Simulation summary

HSE06 predicts that NaAgTa$_2$N$_4$ (space group P1) has a ΔH$_f$ of -0.73 eV atom⁻¹. r2SCAN predicts that Ni2TiSn (space group P63/mmc) has a ΔH$_f$ of -0.39 eV atom⁻¹. As measured, Ni2TiSn (Fm-3m) has a formation enthalpy of -187 kJ/mol (298 K, direct reaction calorimetry). r2SCAN predicts that Ba$_2$Au$_4$Zn$_3$Ga (space group P$\bar{4}$m2) (+3% biaxial strain in the (001) plane) has an electronic density of states near the Fermi level (within about 0.2 eV) of 0.361 states/eV per atom and an average in-plane stress (tensile positive) of 1.985 GPa. r2SCAN+SOC gives electrons as charge carriers in Mg$_3$Ga$_2$Se$_6$ (space group R3) a Seebeck coefficient α for a doping density of 1e+18/cm³ at 900 K of -473 μV K⁻¹, a Seebeck coefficient α for a doping density of 1e+19/cm³ at 900 K of -280 μV K⁻¹ and a Seebeck coefficient α for a doping density of 1e+20/cm³ at 900 K of -116 μV K⁻¹. r2SCAN gives MgMn2Pt3 (space group P4/mmm) a highest spin moment in any atom-centred sphere of 4.05 μB. r2SCAN+rVV10 predicts that CaN2Cl2 (space group C2/m) has a calculated smallest direct gap of 6.33 eV. r2SCAN predicts that ScRh$_2$In (space group P4/mmm) has a ΔH$_f$ of -0.91 eV atom⁻¹. r2SCAN+rVV10 gives a (10$\bar{1}$1) slab of Cs$_3$Zr$_7$BCl$_{20}$ (space group R$\bar{3}$c) (top layer Cl (out of ZrCl$_3$), then 2 Cl (out of ZrCl$_4$), ZrCl (out of ZrCl$_3$), Cl, Zr, Cl, 2 Cl and Zr, from the bulk band edges) a surface ionization energy of 5.09 eV.